DFT results

neodymium dysprosium indium selenide NdDy2In3Se6 (C2/m) by HSE06 hybrid DFT (remark: 4f levels left out) -> calculated direct gap Eg^dir 1.59 eV
Si2O3Br2 (R3) by HSE06 hybrid DFT -> calculated direct gap Eg^dir 6.15 eV, calculated Eg (with SOC) 5.97 eV
calcium copper scandium telluride CaCuScTe3 (Pnma) by HSE06 hybrid DFT -> calculated direct gap Eg^dir 0.99 eV, calculated Eg (with SOC) 0.80 eV, calculated lowest direct bandgap including spin-orbit interaction 0.80 eV
Zn2SiTe4 (P-42m) by HSE06 hybrid DFT -> calculated direct gap Eg^dir 0.53 eV, calculated Eg (with SOC) 0.37 eV, calculated lowest direct bandgap including spin-orbit interaction 0.37 eV
antifluorite Li2Se by HSE06 hybrid DFT -> calculated direct gap Eg^dir 4.39 eV, calculated Eg (with SOC) 3.68 eV
LiScS2 (R-3m) by HSE06 hybrid DFT -> calculated direct gap Eg^dir 3.64 eV, calculated Eg (with SOC) 2.49 eV
Ac2NSeBr (C2/m) by HSE06 hybrid DFT -> calculated direct gap Eg^dir 2.56 eV, calculated Eg (with SOC) 1.91 eV, calculated lowest direct bandgap including spin-orbit interaction 2.53 eV
PaSe2BrCl (P-1) by HSE06 hybrid DFT -> calculated direct gap Eg^dir 1.99 eV
sodium titanium fluoride NaTiF4 (Pbcn) by r2SCAN+U+rVV10 -> calculated direct gap Eg^dir 2.34 eV
sodium aluminum uranium oxide NaAlUO5 (C2/c) by HSE06 hybrid DFT -> calculated direct gap Eg^dir 3.92 eV, calculated Eg (with SOC) 3.51 eV, calculated lowest direct bandgap including spin-orbit interaction 3.52 eV
ordered In0.5Ga0.5Cl2 (Pnma) by HSE06 hybrid DFT -> calculated direct gap Eg^dir 4.50 eV, calculated Eg (with SOC) 4.45 eV
LiDyS2 (R-3m) by HSE06 hybrid DFT (remark: 4f levels left out) -> calculated direct gap Eg^dir 3.94 eV
thallium gold bromide Tl2AuBr4 (P4/mmm) by r2SCAN+rVV10 -> calculated direct gap Eg^dir 0.61 eV, calculated Eg (with SOC) 0.52 eV
AgCuHgSiSe4 (I-4) by HSE06 hybrid DFT -> calculated direct gap Eg^dir 0.89 eV, calculated Eg (with SOC) 0.81 eV
thallium silver copper chloride Tl2AgCuCl4 (I-42m) by HSE06 hybrid DFT -> calculated direct gap Eg^dir 2.49 eV, calculated Eg (with SOC) 2.05 eV, calculated lowest direct bandgap including spin-orbit interaction 2.19 eV
CdGaSbTe (R3m) by GW (G₀W₀@r2SCAN) -> calculated direct gap Eg^dir 0.73 eV, VBM quasiparticle weight Z 0.74, quasiparticle residue at the bottom of the conduction band 0.75, calculated Eg (with SOC) 0.49 eV, calculated lowest direct bandgap including spin-orbit interaction 0.49 eV
C4H16CaCl2N8O4 (P21/c) by r2SCAN+rVV10 -> calculated direct gap Eg^dir 5.88 eV
scandium molybdenum oxide ScMoO3 (P-1) by r2SCAN meta-GGA -> calculated direct gap Eg^dir 1.54 eV
NaPr3Ge4O13 (P-1) by HSE06 hybrid DFT (remark: 4f levels left out) -> calculated direct gap Eg^dir 5.28 eV
Ca10Al6Si13N30 (P1) by HSE06 hybrid DFT -> calculated direct gap Eg^dir 3.06 eV, calculated Eg (with SOC) 3.06 eV
CuCrO2 (R-3m) by HSE06 hybrid DFT -> calculated direct gap Eg^dir 3.51 eV; vs observed: smallest direct gap 3.24 eV (powder, 295 K, diffuse reflectance)
iron zirconium iodide Fe2ZrI8 (C2/m) by HSE06 hybrid DFT -> calculated direct gap Eg^dir 2.40 eV, calculated Eg (with SOC) 2.07 eV
ordered SnTe0.75Se0.25 (Pm) by HSE06 hybrid DFT -> calculated direct gap Eg^dir 1.07 eV
magnesium indium selenide Mg3In4Se9 (C2) by HSE06 hybrid DFT -> calculated direct gap Eg^dir 2.19 eV